crystal  symmetry  system  experiment  functional  remark  result
brookite titanium(IV) oxide  -  -  -  r2SCAN meta-GGA  -  distance to the next valence band 0.08 eV
trigonal Y3Ir2  P-3m1  -  -  r2SCAN meta-GGA  -  mean Bader basin volume (Y) 16.4 Å³; mean Bader basin volume (Ir) 34.3 Å³
tetragonal Rb2ReBr2Cl4  I4/mmm  -  -  r2SCAN+rVV10 shifted to the HSE06 gap  -  onset of direct absorption at 1 per μm 3.18 eV; calculated onset above band gap 0.27 eV; onset of direct absorption at 10 per μm 3.23 eV; direct absorption at 589 nm 0.00 per μm; efficiency of an ideal solar cell 0.5 μm thick by direct absorption 1.5 %
triclinic Ga2O(PO4)  P-1  -  -  r2SCAN meta-GGA  -  field gradient Vzz (P) 1.85 ×10²¹ V/m²; field gradient's asymmetry (P) 0.90
hexagonal Ti3Rh2In3  P-62m  -  -  r2SCAN meta-GGA  -  highest phonon energy 36 meV
AgBC4N4  P-43m  -  -  r2SCAN+D4  -  volume 18.7 Å³/atom
LaY3Mn4Si4  P4mm  -  -  r2SCAN meta-GGA  -  largest spin moment within a sphere 3.61 μB; best other order less best altermagnet -0.7 meV per magnetic atom
tetragonal LiTiO2  I4_1/amd  -  -  r2SCAN+rVV10  -  bulk modulus 179 GPa
hexagonal Hf4SnC2P  P-6m2  -  -  r2SCAN meta-GGA  -  electrons per atom (filled shells, Hf 5d) 3.0; electrons per atom (filled shells, Sn 5s) 1.4; band centre from the Fermi level (filled shells, Sn 5s) -7.74 eV; electrons per atom (filled shells, Sn 5p) 2.8; band centre from the Fermi level (filled shells, Sn 5p) -3.15 eV; electrons per atom (filled shells, C 2p) 3.3
cubic gallium monoarsenide  -  +2% (110) biaxial strain  unstrained GaAs (cubic, F-43m): band gap 1.35 eV  DFT-LDA  -  calculated band gap 0.00 eV
Pnma NaMgF3(001) on F-43m LuNiSb(110)  -  -  -  r2SCAN+rVV10 with HSE06 band edges  -  valence offset (film less substrate) -7.45 eV; conduction offset (film less substrate) 1.82 eV
trigonal disilver selenide  P-3m1  -  Ag2Se (P212121): volume 19.80 Å³/atom (diffraction)  rSCAN  -  volume 20.6 Å³/atom
cubic AuBiAs  P2_13  Bi_i (q = 0) center, 24-site supercell  -  HSE06 hybrid DFT  -  density of states within about 0.4 eV of the Fermi level 0.321 states/eV per atom
monoclinic C2H6N4O  P2_1/c  -  -  r2SCAN+rVV10  -  field gradient Vzz (O) 11.9 ×10²¹ V/m²; field gradient's asymmetry (O) 0.96; quadrupole coupling size (O) 7.38 MHz; highest NQR line (O) 1.97 MHz
GeSiS4  I-4  -  -  r2SCAN meta-GGA  -  volume 23.3 Å³/atom
rhombohedral K4SrCl6  R-3c  -  -  r2SCAN+rVV10  -  field gradient Vzz (Sr) -0.27 ×10²¹ V/m²; field gradient's asymmetry (Sr) 0.00; quadrupole coupling size (Sr) 1.97 MHz; highest NQR line (Sr) 0.329 MHz; field gradient Vzz (Cl) 0.94 ×10²¹ V/m²; field gradient's asymmetry (Cl) 0.65
tetragonal La2Ni4AlGe3  P-4m2  -  -  r2SCAN meta-GGA  -  width of hyperbolic range 0.00 eV; mean interband ε2 from 800 to 2500 nm 29
tetragonal MgNi7B3  I4_1/amd  -  -  r2SCAN meta-GGA  -  electrons per atom (filled shells, Ni 3d) 8.8; band centre from the Fermi level (filled shells, Ni 3d) -2.25 eV; electrons per atom (filled shells, B 2p) 2.8; band centre from the Fermi level (filled shells, B 2p) -4.85 eV
orthorhombic Hg3Te2S  Cmc2_1  free carriers (electrons)  -  r2SCAN + SOC  The undoped crystal's own electrons and holes change the coefficient by 10 μV/K or more up to 10¹⁸ per cm³ at 300 K, up to 10¹⁹ at 600 K and up to 10¹⁹ at 900 K, and the second set's often at heavier doping and lower temperature too. Those values hang on the gap, and on giving electrons and holes the same relaxation time. r2SCAN usually makes a gap too narrow  highest power factor over relaxation time (300 K) 0.90 ×10¹⁰ W/(m K² s); highest power factor over relaxation time (600 K) 2.4 ×10¹⁰ W/(m K² s); highest power factor over relaxation time (900 K) 4.5 ×10¹⁰ W/(m K² s)
cubic Ca2Pt  Fm-3m  -  -  r2SCAN meta-GGA  -  formation energy -0.80 eV/atom
C10H11ClN2OS  P-1  -  -  r2SCAN+rVV10  -  hole mass (along [011]) 3.4 m_e
rhombohedral InGaAl2N4  R-3m  -  -  r2SCAN meta-GGA  -  lattice constant a 2.999 Å; lattice constant c 29.66 Å; density 6.352 g/cm³; mean distance to the nearest neighbour 2.094 Å; shortest distance from Al to its first shell of neighbours 2.054 Å; longest distance from Al to its first shell of neighbours 2.072 Å
CaTa2O6  Pnma  (100) surface, ending in 2 O over Ca  -  r2SCAN meta-GGA  -  surface energy 1.52 J/m2
SrCaTi2Ge2O10  P21  -  -  r2SCAN meta-GGA  -  rms displacement at 298 K (Sr, a) 0.103 Å; rms displacement at 298 K (Sr, b) 0.069 Å; rms displacement at 298 K (Sr, c) 0.128 Å; rms displacement at 298 K (Ca, a) 0.093 Å; rms displacement at 298 K (Ca, b) 0.075 Å; rms displacement at 298 K (Ca, c) 0.118 Å
tetragonal Ga4NPAs2  I-4  -  -  r2SCAN meta-GGA  -  calculated band gap 0.82 eV
rhombohedral Mg4ZnSe5  R3m  -  -  r2SCAN+D4  -  hole mass (harmonic mean over directions) 0.531 m_e
hexagonal SrTiGe3  P6_3/mmc  -  -  r2SCAN meta-GGA  -  mean Bader basin volume (Sr) 18.0 Å³; mean Bader basin volume (Ti) 11.7 Å³; mean Bader basin volume (Ge) 25.1 Å³
tetragonal Ta2NbRu3  P4/mmm  pressurized to 10 GPa  -  DFT (PBEsol)  -  calculated band gap 0.00 eV
trigonal KNaIrF6  P312  -  -  r2SCAN meta-GGA  -  net magnetic moment 0.11 μB/atom
orthorhombic Sr2LaTa3O11(010) surface  Immm  top layer half a plane of O, then half a plane of O and Sr2LaTa3O3, from the bulk band edges  -  HSE06 hybrid DFT  -  surface ionization energy 8.14 eV
Cs3Sr2NpO6  C2/m  -  -  r2SCAN meta-GGA  -  volume 20.1 Å³/atom
sulvanite (Cu3VS4)  -  (100) face, another cut of the same face  -  r2SCAN meta-GGA  may be polar  surface energy 0.72 J/m2